| formula | symmetry | system | method | remark | highest Γ-point phonon frequency [cm⁻¹] | observed |
|---|---|---|---|---|---|---|
| BP (boron monophosphide) | P-6m2, hexagonal | -3% strain applied along the [1-100] axis | LDA | without LO-TO splitting | 1036 | unstrained BP (zinc blende, F-43m): highest zone-centre phonon 794 cm⁻¹ (300 K, Raman scattering) |
| CsKMg4P4Rb2 | I4mm, tetragonal | - | HSE06 | without LO-TO splitting | 341 | - |
| NbPt3 | Pm-3m, cubic | +1% (001) biaxial strain, out-of-plane dimension fixed | HSE06 | without LO-TO splitting | 157 | - |
| GeRu3Si2Ti3 | P-62m, hexagonal | - | PET-OMat-S (machine-learned potential) | without LO-TO splitting | 403 | - |
| Co2HfSi2 | I4/mmm | - | PET-OMat-S (machine-learned potential) | without LO-TO splitting | 509 | - |
| BeCd4S5 | I-4, tetragonal | at p = 2 GPa | r²SCAN | without LO-TO splitting | 507 | - |
| c-trizirconium tetranitride | - | - | PET-OMat-S (machine-learned potential) | without LO-TO splitting | 635 | - |
| Se6Si2Ti | P-31m, trigonal | - | vdW-DF2 | without LO-TO splitting | 283 | - |
| Kr (krypton) | P63/mmc, hexagonal | +1% strain applied along the [1-100] axis | rVV10 | without LO-TO splitting | 65 | - |
| Ir3Y2Zr | P-3m1, trigonal | - | PBEsol | without LO-TO splitting | 200 | - |
| BaGe2Mg2 | I4/mmm, tetragonal | - | r²SCAN | without LO-TO splitting | 271 | - |
| RhSn2 | I4/mcm | - | PBEsol | without LO-TO splitting | 234 | - |
| nchwaningite (Mn2SiO3(OH)2·H2O) | - | - | r2SCAN+U+rVV10 | without LO-TO splitting | 3718 | - |
| C14H14N4O4 | P-1, triclinic | - | r2SCAN+D3(BJ) | without LO-TO splitting | 3216 | - |
| AlInPSb | Pmm2, orthorhombic | - | PET-OMAD-S (machine-learned potential) | without LO-TO splitting | 384 | - |
| CsMgBiBr6 | P312 | - | r²SCAN | without LO-TO splitting | 235 | - |